Formula & Symmetry & Functional & Cell volume per atom [Å³ per atom] & measured \\
\hline
VBr3 & R-3 & r2SCAN+rVV10 & 27.3 & - \\
LaRbSe2 & R-3m, No. 166 & r2SCAN+rVV10 & 33.7 & volume = 33.60 Å³/atom (153 K, diffraction) \\
MgSc2Ge2 & P4/mbm, No. 127 & r2SCAN & 19.3 & - \\
PtMgTe & F-43m, No. 216 & r2SCAN+rVV10 & 21.1 & - \\
LiBaPtGe & P21/m & PBE & 25.1 & - \\
Ni2YP2 & I4/mmm, No. 139 & r2SCAN & 13.9 & - \\
La2MgNi3 & P63/mmc & r2SCAN & 18.4 & - \\
NiEuAs & P63/mmc, No. 194 & r2SCAN & 20.1 & - \\
AlInAsSb & R3m, No. 160 & PBEsol & 28.5 & - \\
Li3BO3 & P2/c & r2SCAN+rVV10 & 8.3 & Li3BO3 (P21/c): volume = 8.74 Å³/atom (diffraction) \\
GaYGe & P3m1, No. 156 & r2SCAN & 21.1 & - \\
Mg2BiNa3O6 & C2/m, No. 12 & r2SCAN & 11.5 & - \\